Simulation summary

[GGA-PBEsol] orthorhombic copper diselenide (CuSe2) [Pnnm, #58]: lowest optical phonon at the zone centre (negative if imaginary) = 61.46 cm⁻¹, mean linear thermal expansion coefficient at 300 K = 13.34 10⁻⁶/K, mean Grüneisen parameter at 300 K = 1.485, heat capacity at constant pressure at 300 K = 74.25 J/(mol K), entropy at 298.15 K = 116.52 J/(mol K)
[GGA-PBEsol] tetragonal AlBP2 [P-4m2, #115]: lowest optical phonon at the zone centre (negative if imaginary) = 180.2 cm⁻¹, mean linear thermal expansion coefficient at 300 K = 3.341 10⁻⁶/K, thermal expansion coefficient across the c axis at 300 K = 3.351 10⁻⁶/K, thermal expansion coefficient along the c axis at 300 K = 3.320 10⁻⁶/K, mean Grüneisen parameter at 300 K = 0.586, heat capacity at constant pressure at 300 K = 74.40 J/(mol K)
[PET-OMAD-S (machine-learned potential)] defect chalcopyrite Al2HgS4: lowest optical phonon at the zone centre (negative if imaginary) = 63.60 cm⁻¹, mean linear thermal expansion coefficient at 300 K = 8.385 10⁻⁶/K, mean Grüneisen parameter at 300 K = 0.606, heat capacity at constant pressure at 300 K = 152.74 J/(mol K), entropy at 298.15 K = 204.54 J/(mol K)
[GGA-PBEsol] trigonal beryllium dichloride (BeCl2) [P3121, #152]: lowest optical phonon at the zone centre (negative if imaginary) = 51.17 cm⁻¹, thermal expansion coefficient across the c axis at 300 K = 30.76 10⁻⁶/K, mean Grüneisen parameter at 300 K = 0.866, heat capacity at constant pressure at 300 K = 62.94 J/(mol K), entropy at 298.15 K = 80.64 J/(mol K); vs measured: BeCl2 (phase not stated): heat capacity = 62.4 J/(mol K) (298 K), standard entropy = 75.81 J/(mol K) (298 K)
[GGA-PBEsol] tetragonal As2CuSc [P4/nmm, #129]: lowest optical phonon at the zone centre (negative if imaginary) = 85.72 cm⁻¹, mean linear thermal expansion coefficient at 300 K = 14.02 10⁻⁶/K, mean Grüneisen parameter at 300 K = 1.830, heat capacity at constant pressure at 300 K = 97.24 J/(mol K), entropy at 298.15 K = 132.64 J/(mol K)
[PET-OMAD-S (machine-learned potential)] tetragonal AlCuRh2 [P4/mmm, #123]: lowest optical phonon at the zone centre (negative if imaginary) = 96.59 cm⁻¹, mean linear thermal expansion coefficient at 300 K = 10.58 10⁻⁶/K, mean Grüneisen parameter at 300 K = 2.123, heat capacity at constant pressure at 300 K = 93.40 J/(mol K), entropy at 298.15 K = 116.00 J/(mol K)
[PET-OMAD-S (machine-learned potential)] tetragonal HfS4Sn [I-4, #82]: lowest optical phonon at the zone centre (negative if imaginary) = 69.23 cm⁻¹, mean linear thermal expansion coefficient at 300 K = 27.53 10⁻⁶/K, mean Grüneisen parameter at 300 K = 0.642, heat capacity at constant pressure at 300 K = 138.06 J/(mol K), entropy at 298.15 K = 217.86 J/(mol K)
[PET-OMAD-S (machine-learned potential)] rhombohedral Si3Sn [R3m, #160]: lowest optical phonon at the zone centre (negative if imaginary) = 63.19 cm⁻¹, mean linear thermal expansion coefficient at 300 K = 3.999 10⁻⁶/K, thermal expansion coefficient across the c axis at 300 K = 2.955 10⁻⁶/K, thermal expansion coefficient along the c axis at 300 K = 6.087 10⁻⁶/K, mean Grüneisen parameter at 300 K = 0.544, heat capacity at constant pressure at 300 K = 86.08 J/(mol K)
[PET-OMAD-S (machine-learned potential)] trigonal N2SrZn2 [P-3m1, #164]: lowest optical phonon at the zone centre (negative if imaginary) = 130.9 cm⁻¹, mean linear thermal expansion coefficient at 300 K = 10.10 10⁻⁶/K, thermal expansion coefficient across the c axis at 300 K = 9.571 10⁻⁶/K, thermal expansion coefficient along the c axis at 300 K = 11.16 10⁻⁶/K, mean Grüneisen parameter at 300 K = 1.348, heat capacity at constant pressure at 300 K = 108.60 J/(mol K)
[GGA-PBEsol] cadmoselite (cadmium(II) selenide) (CdSe): lowest optical phonon at the zone centre (negative if imaginary) = 29.82 cm⁻¹, mean linear thermal expansion coefficient at 300 K = 3.408 10⁻⁶/K, thermal expansion coefficient across the c axis at 300 K = 3.853 10⁻⁶/K, mean Grüneisen parameter at 300 K = 0.377, heat capacity at constant pressure at 300 K = 48.18 J/(mol K), entropy at 298.15 K = 86.56 J/(mol K); vs measured: linear thermal expansion coefficient = 3.8 10⁻⁶/K (300 K), linear thermal expansion coefficient = 4.4 10⁻⁶/K (wurtzite, in the basal plane, 300 K), heat capacity = 48.2 J/(mol K), standard entropy = 84.5 J/(mol K) (α, single crystal, 298.15 K, vapour pressure)
[GGA-PBEsol] rhombohedral CdHgS2 [R3m, #160]: lowest optical phonon at the zone centre (negative if imaginary) = 30.36 cm⁻¹, mean Grüneisen parameter at 300 K = 0.419, heat capacity at constant pressure at 300 K = 93.40 J/(mol K), entropy at 298.15 K = 159.16 J/(mol K)
[PET-OMAD-S (machine-learned potential)] tetragonal AlAsGa2P2 [I-4m2, #119]: lowest optical phonon at the zone centre (negative if imaginary) = 79.72 cm⁻¹, mean linear thermal expansion coefficient at 300 K = 4.752 10⁻⁶/K, mean Grüneisen parameter at 300 K = 0.614, heat capacity at constant pressure at 300 K = 132.48 J/(mol K), entropy at 298.15 K = 163.98 J/(mol K)
[GGA-PBEsol] trigonal GeSi2 [P3m1, #156]: lowest optical phonon at the zone centre (negative if imaginary) = 72.70 cm⁻¹, mean linear thermal expansion coefficient at 300 K = 3.341 10⁻⁶/K, thermal expansion coefficient across the c axis at 300 K = 3.226 10⁻⁶/K, thermal expansion coefficient along the c axis at 300 K = 3.570 10⁻⁶/K, mean Grüneisen parameter at 300 K = 0.510, heat capacity at constant pressure at 300 K = 63.18 J/(mol K)
[PET-OMAD-S (machine-learned potential)] Al3PSb2 [Imm2]: lowest optical phonon at the zone centre (negative if imaginary) = 63.22 cm⁻¹, mean linear thermal expansion coefficient at 300 K = 3.714 10⁻⁶/K, mean Grüneisen parameter at 300 K = 0.464, heat capacity at constant pressure at 300 K = 133.32 J/(mol K), entropy at 298.15 K = 177.72 J/(mol K)
[PET-OMAD-S (machine-learned potential)] half-Heusler NbRuSb [F-43m, #216]: lowest optical phonon at the zone centre (negative if imaginary) = 182.7 cm⁻¹, mean linear thermal expansion coefficient at 300 K = 6.823 10⁻⁶/K, mean Grüneisen parameter at 300 K = 1.676, heat capacity at constant pressure at 300 K = 71.04 J/(mol K), entropy at 298.15 K = 95.28 J/(mol K)
[PET-OMAD-S (machine-learned potential)] tetragonal AgAl3 [P4/mmm, #123]: lowest optical phonon at the zone centre (negative if imaginary) = 79.46 cm⁻¹, mean linear thermal expansion coefficient at 300 K = 19.97 10⁻⁶/K, thermal expansion coefficient across the c axis at 300 K = 22.00 10⁻⁶/K, thermal expansion coefficient along the c axis at 300 K = 15.90 10⁻⁶/K, mean Grüneisen parameter at 300 K = 2.264, heat capacity at constant pressure at 300 K = 96.52 J/(mol K)
[GGA-PBEsol] LiIr [P-6m2]: lowest optical phonon at the zone centre (negative if imaginary) = 193.8 cm⁻¹, mean linear thermal expansion coefficient at 300 K = 10.04 10⁻⁶/K, thermal expansion coefficient across the c axis at 300 K = 5.697 10⁻⁶/K, thermal expansion coefficient along the c axis at 300 K = 18.73 10⁻⁶/K, mean Grüneisen parameter at 300 K = 1.539, heat capacity at constant pressure at 300 K = 44.56 J/(mol K)
[PET-OMAD-S (machine-learned potential)] L12 Pt3Sn, external pressure of 6 GPa: lowest optical phonon at the zone centre (negative if imaginary) = 98.52 cm⁻¹, mean linear thermal expansion coefficient at 300 K = 11.78 10⁻⁶/K, mean Grüneisen parameter at 300 K = 3.153, heat capacity at constant pressure at 300 K = 100.04 J/(mol K), entropy at 298.15 K = 164.32 J/(mol K)
[GGA-PBEsol] L12 AuCu3 [Pm-3m, #221]: lowest optical phonon at the zone centre (negative if imaginary) = 125.6 cm⁻¹, mean linear thermal expansion coefficient at 300 K = 13.53 10⁻⁶/K, mean Grüneisen parameter at 300 K = 2.279, heat capacity at constant pressure at 300 K = 98.48 J/(mol K), entropy at 298.15 K = 141.92 J/(mol K); vs measured: linear thermal expansion coefficient = 15.9 10⁻⁶/K (Cu3Au I, ordered, 293 K), heat capacity = 24.5 J/(mol K) for Cu0.75Au0.25 (298.15 K, isothermal calorimetry), standard entropy = 37.15 J/(mol K) for Cu0.75Au0.25 (S(298.15 K) - S(0) from isothermal calorimetry)
[PET-OMAD-S (machine-learned potential)] rhombohedral BInP2 [R3m, #160]: lowest optical phonon at the zone centre (negative if imaginary) = 99.58 cm⁻¹, mean linear thermal expansion coefficient at 300 K = 5.028 10⁻⁶/K, thermal expansion coefficient across the c axis at 300 K = 6.588 10⁻⁶/K, thermal expansion coefficient along the c axis at 300 K = 1.908 10⁻⁶/K, mean Grüneisen parameter at 300 K = 0.671, heat capacity at constant pressure at 300 K = 81.20 J/(mol K)
[GGA-PBEsol] L12 AuPd3 [Pm-3m]: lowest optical phonon at the zone centre (negative if imaginary) = 129.1 cm⁻¹, mean linear thermal expansion coefficient at 300 K = 10.66 10⁻⁶/K, mean Grüneisen parameter at 300 K = 2.320, heat capacity at constant pressure at 300 K = 101.52 J/(mol K), entropy at 298.15 K = 151.08 J/(mol K)
[PET-OMAD-S (machine-learned potential)] rhombohedral Cd2SeTe [R3m, #160]: lowest optical phonon at the zone centre (negative if imaginary) = 28.15 cm⁻¹, mean linear thermal expansion coefficient at 300 K = 5.465 10⁻⁶/K, mean Grüneisen parameter at 300 K = 0.566, heat capacity at constant pressure at 300 K = 97.20 J/(mol K), entropy at 298.15 K = 181.40 J/(mol K)
[PET-OMAD-S (machine-learned potential)] WMo [P4/nmm]: lowest optical phonon at the zone centre (negative if imaginary) = 132.4 cm⁻¹, mean linear thermal expansion coefficient at 300 K = 5.242 10⁻⁶/K, thermal expansion coefficient across the c axis at 300 K = 5.231 10⁻⁶/K, thermal expansion coefficient along the c axis at 300 K = 5.264 10⁻⁶/K, mean Grüneisen parameter at 300 K = 1.742, heat capacity at constant pressure at 300 K = 47.34 J/(mol K)
[PET-OMAD-S (machine-learned potential)] half-Heusler magnesium silver antimonide (MgAgSb): lowest optical phonon at the zone centre (negative if imaginary) = 132.2 cm⁻¹, mean linear thermal expansion coefficient at 300 K = 20.02 10⁻⁶/K, mean Grüneisen parameter at 300 K = 2.100, heat capacity at constant pressure at 300 K = 74.85 J/(mol K), entropy at 298.15 K = 122.73 J/(mol K); vs measured: linear thermal expansion coefficient = 21 10⁻⁶/K (300 to 693 K, high-temperature powder X-ray diffraction)
[GGA-PBEsol] D022 Ni3Ta: lowest optical phonon at the zone centre (negative if imaginary) = 163.9 cm⁻¹, mean linear thermal expansion coefficient at 300 K = 8.575 10⁻⁶/K, thermal expansion coefficient across the c axis at 300 K = 7.185 10⁻⁶/K, thermal expansion coefficient along the c axis at 300 K = 11.36 10⁻⁶/K, mean Grüneisen parameter at 300 K = 1.923, heat capacity at constant pressure at 300 K = 95.36 J/(mol K)
[PET-OMAD-S (machine-learned potential)] alpha-germanium(II) telluride (GeTe) [R3m, #160]: lowest optical phonon at the zone centre (negative if imaginary) = 76.51 cm⁻¹, mean linear thermal expansion coefficient at 300 K = 11.94 10⁻⁶/K, thermal expansion coefficient across the c axis at 300 K = 18.96 10⁻⁶/K, thermal expansion coefficient along the c axis at 300 K = -2.116 10⁻⁶/K, mean Grüneisen parameter at 300 K = 0.895, heat capacity at constant pressure at 300 K = 49.22 J/(mol K); vs measured: linear thermal expansion coefficient = 23 10⁻⁶/K (298 K), heat capacity = 52 J/(mol K)
[GGA-PBEsol] FeB-type lanthanum monosilicide (LaSi): lowest optical phonon at the zone centre (negative if imaginary) = 79.29 cm⁻¹, mean linear thermal expansion coefficient at 300 K = 8.529 10⁻⁶/K, mean Grüneisen parameter at 300 K = 1.175, heat capacity at constant pressure at 300 K = 48.30 J/(mol K), entropy at 298.15 K = 68.66 J/(mol K); vs measured: linear thermal expansion coefficient = 8.3 10⁻⁶/K (293 to 793 K)
[PET-OMAD-S (machine-learned potential)] OsSe2 [Pa-3]: lowest optical phonon at the zone centre (negative if imaginary) = 110.3 cm⁻¹, mean linear thermal expansion coefficient at 300 K = 7.864 10⁻⁶/K, mean Grüneisen parameter at 300 K = 1.704, heat capacity at constant pressure at 300 K = 70.32 J/(mol K), entropy at 298.15 K = 88.17 J/(mol K)
[DFT-LDA] cubic BaCl2 [Fm-3m]: lowest optical phonon at the zone centre (negative if imaginary) = 144.7 cm⁻¹, mean linear thermal expansion coefficient at 300 K = 18.68 10⁻⁶/K, mean Grüneisen parameter at 300 K = 1.648, heat capacity at constant pressure at 300 K = 74.13 J/(mol K), entropy at 298.15 K = 117.60 J/(mol K); vs measured: BaCl2 (Pnma): heat capacity = 75.14 J/(mol K), standard entropy = 30 cal/(mol K) (298 K)
[GGA-PBEsol] LuTl3 [Pm-3m]: lowest optical phonon at the zone centre (negative if imaginary) = 58.77 cm⁻¹, mean linear thermal expansion coefficient at 300 K = 21.74 10⁻⁶/K, mean Grüneisen parameter at 300 K = 2.215, heat capacity at constant pressure at 300 K = 104.56 J/(mol K), entropy at 298.15 K = 221.84 J/(mol K)
[PET-OMAD-S (machine-learned potential)] cubic HfNiSi [F-43m, #216]: lowest optical phonon at the zone centre (negative if imaginary) = 241.7 cm⁻¹, mean linear thermal expansion coefficient at 300 K = 7.152 10⁻⁶/K, mean Grüneisen parameter at 300 K = 1.427, heat capacity at constant pressure at 300 K = 68.01 J/(mol K), entropy at 298.15 K = 81.69 J/(mol K)
[GGA-PBEsol] wurtzite boron monophosphide (BP): lowest optical phonon at the zone centre (negative if imaginary) = 209.6 cm⁻¹, mean linear thermal expansion coefficient at 300 K = 2.792 10⁻⁶/K, thermal expansion coefficient across the c axis at 300 K = 2.711 10⁻⁶/K, thermal expansion coefficient along the c axis at 300 K = 2.955 10⁻⁶/K, mean Grüneisen parameter at 300 K = 0.673, heat capacity at constant pressure at 300 K = 29.42 J/(mol K); vs measured: BP (F-43m): linear thermal expansion coefficient = 3 10⁻⁶/K (300 K), heat capacity = 29.6 J/(mol K) (300 K); BP (zinc blende, F-43m): linear thermal expansion coefficient = 3.2 10⁻⁶/K (300 K, single-crystal XRD plus neutron powder diffraction)